Formula & Space group & System & Functional & Remark & Result & measured \\
\hline
CsRb2BiF6 (cesium rubidium bismuth fluoride) & R3, #146 & - & revTPSS & - & calculated direct band gap 5.140 eV & - \\
K2CaPbBr6 & Fm-3m & - & B3LYP & - & calculated direct band gap 4.994 eV & - \\
Bi2TiO5 (bismuth titanium oxide) & Cmc21, #36 & - & DD-RSH-CAM & - & calculated direct band gap 4.621 eV & - \\
CaMgHg2Zn3S7 & Cm, #8 & external pressure of 0.5 GPa & DFT (LDA) & - & calculated direct band gap 1.307 eV & - \\
Ga4PAsBiSb & Pm & - & r2SCAN0 & doubtful & calculated direct band gap 0.518 eV & - \\
chalcopyrite AgGaS2 & I-42d, #122 & +3% equibiaxial strain in (110), other strain components zero & DFT (r2SCAN) & - & calculated direct band gap 1.388 eV & unstrained AgGaS2 (I-42d): band gap = 2.73 eV (direct) \\
BaSrHf2O6 & R3 & - & optB88-vdW & - & calculated direct band gap 4.491 eV & - \\
Cd3PBrI2 & Pm, #6 & under uniaxial strain of -0.75% in the [010] direction & DSH & - & calculated direct band gap 2.816 eV & - \\
Na2SiMoN4 & I-4, #82 & +1.5% (001) biaxial strain & HISS & - & calculated direct band gap 4.232 eV & - \\
Li2BaSrP2 (lithium barium strontium phosphide) & P-3m1, #164 & - & PBE0 & - & calculated direct band gap 2.512 eV & - \\
C8H14O4 & P1, #1 & - & MN12-SX & - & calculated direct band gap 6.904 eV & - \\
PbSnTe2 (lead tin telluride) & P-1, #2 & - & DFT (LDA) & - & calculated direct band gap 0.495 eV & - \\
CaO2 (calcium oxide) & I4/mmm, #139 & - & DFT (LDA) & - & calculated direct band gap 2.755 eV & - \\
double perovskite Ba2MgMoO6 & - & - & PBE0 & - & calculated direct band gap 4.284 eV; median energy of optical excitations 10.36 eV & band gap = 2.7 eV (powder, diffuse reflectance) \\
InAl5PAs5 & Pmm2, #25 & external pressure of 2 GPa & hybrid DFT (HSE06) & - & calculated direct band gap 2.036 eV & - \\
C16H10HgN4O2 & P-1, #2 & external pressure of 1 GPa & r2SCAN+D3(BJ) & - & calculated direct band gap 1.913 eV & - \\